Calculated properties

| compound | space group | case | method | remark | result | expt. |
|---|---|---|---|---|---|---|
| CsCuTcBr₆ | P312, no. 149 | - | r²SCAN+rVV10 | - | net moment 0.0 μB per atom | - |
| Ba₂Zn₃In₄Al | P-4m2, no. 115 | - | r2SCAN meta-GGA | - | quadrupole coupling size (Al) 6.02 MHz; highest NQR line (Al) 1.81 MHz | - |
| Pd6CuGa2 | P42/mnm | - | r2SCAN meta-GGA | - | resistivity times mean free path along worst axis 12.4 ×10⁻¹⁶ Ω m² | - |
| MgCoTeO₆ | P-31c, no. 163 | - | r²SCAN+U | - | rms displacement at 298 K (Mg, c) 0.076 Å; rms displacement at 298 K (Mg, perpendicular to c) 0.078 Å; rms displacement at 298 K (Co, c) 0.063 Å; rms displacement at 298 K (Co, perpendicular to c) 0.054 Å; rms displacement at 298 K (Te, c) 0.063 Å; rms displacement at 298 K (Te, perpendicular to c) 0.052 Å | - |
| (InₓLu₁₋ₓ)₂O₃ (x = 0.375) | Ia-3, no. 206 | disordered solid solution | r2SCAN meta-GGA | - | mixing energy 23.4 meV/atom; interaction parameter 0.250 eV per shared site; density 8.59 g/cm³; volume above Vegard's law 0.3 % | - |
| filled skutterudite ThRu₄P₁₂ | - | - | r2SCAN meta-GGA | - | field gradient's asymmetry (P) 0.40 | - |
| W₅RhIr₄ | P4/mmm, no. 123 | - | r2SCAN meta-GGA | - | mean Bader basin volume (W) 13.3 Å³; mean Bader basin volume (Rh) 15.4 Å³; mean Bader basin volume (Ir) 16.6 Å³ | - |
| cubic GeTe (100)/SrTiO₃ (100) heterostructure | - | - | r²SCAN+rVV10 with HSE06 band edges | - | valence offset (film less substrate) 2.30 eV; conduction offset (film less substrate) -0.756 eV | - |
| SmIr2Si2 | I4/mmm | - | r2SCAN meta-GGA | - | states at the Fermi level per eV per atom of its element (Sm 5d) 0.63; states at the Fermi level per eV per atom of its element (Ir 5d) 0.32; states at the Fermi level per eV per atom of its element (Si 3p) 0.20 | - |
| Ba₆Co₂NiGe₃ | Cm, no. 8 | - | PET-OMat-S (machine-learned potential) | - | energy of formation -0.2 eV per atom | - |
| Mg2SnSiAs4 | I-4 | - | r²SCAN and r²SCAN+rVV10 | - | refractive indices for light polarised (across c) 2.995; refractive indices for light polarised (along c) 3.100 | - |
| A15 Ta₃Au | - | Zr_Ta center, 1 in 24 | HSE06 hybrid DFT | doubtful: the average over energy may be far from the value at the Fermi level itself, and can even change the other way | density of states within about 0.4 eV of the Fermi level 0.880 states/eV per atom | - |
| YRhGe(100) surface | Pnma, no. 62 | top layer a half-occupied layer of Y, then Rh | r2SCAN meta-GGA | - | tensile surface stress averaged over directions 1.9 N/m | - |
| La₂Pd₄GaAl₃ | P-4m2, no. 115 | - | r2SCAN meta-GGA | - | resistivity times mean free path along worst axis 37.6 ×10⁻¹⁶ Ω m² | - |
| Pd₂InSb | P2₁/c, no. 14 | - | HSE06 hybrid DFT | - | calculated band gap 0.0 eV | - |
| non-crystalline Al₂MgO₄ | - | Agᵢ center, mean over sites | HSE06 hybrid DFT | this method missed its lab check; a learned potential made the glass; only 1 of 6 sites gave a value | vertical level above valence band (charge +1 to 0) 4.38 eV; vertical level below conduction band (charge +1 to 0) 0.63 eV | - |
| MnPd₁₅Sb₄ | P4/mmm, no. 123 | - | r2SCAN meta-GGA | - | resistivity times mean free path along worst axis 40.5 ×10⁻¹⁶ Ω m²; spin polarisation of current 2 % | - |
| bismuth magnesium titanate | R3, no. 146 | - | derived from HSE06, and from the study of self-trapping (r²SCAN, with the carrier's self-interaction removed), with any spin-orbit correction | - | calculated band gap, with any spin-orbit shift, less the depth of the self-trapped electron's level 2.52 eV | - |
| C₁₂H₁₂CuN₁₀O₆ | P-1, no. 2 | - | r²SCAN+rVV10 | - | effective density of valence states at 300 K 1.3e+21 per cm³; distance to the next valence band of its spin 0.39 eV; distance to the valence top of the other spin 0.00 eV | - |
| La₂AlCd | P4/mmm, no. 123 | - | r²SCAN+D4 | - | volume 29 Å³ per atom | - |
| Mn₄B₂S₆O₂₅ | P-3, no. 147 | - | r²SCAN+U | - | bulk over shear modulus 1.69; longitudinal sound speed 5.66 km/s; transverse sound speed 3.25 km/s; mean sound speed 3.61 km/s; Debye temperature 469 K; minimum lattice thermal conductivity 1.3 W/(m K) | - |
| Tl₂ZnF₄ | I4/mmm, no. 139 | -2% biaxial strain in the (001) plane | WC | - | calculated smallest direct gap 3.510 eV | - |
| Eu₈In₃(001) surface | P-1, no. 2 | top layer 2 Eu, then Eu and, on the other side, top layer 3 Eu, then In | r2SCAN meta-GGA | - | mean surface energy 0.60 J/m²; mean tensile surface stress averaged over directions 0.5 N/m | - |
| SbSBr | Pnma | - | optB86b-vdW | - | lattice constant a 8.250 Å; lattice constant b 3.950 Å; lattice constant c 9.806 Å | a = 8.26, b = 3.97, c = 9.79 Å (diffraction, on the paper's own axes) |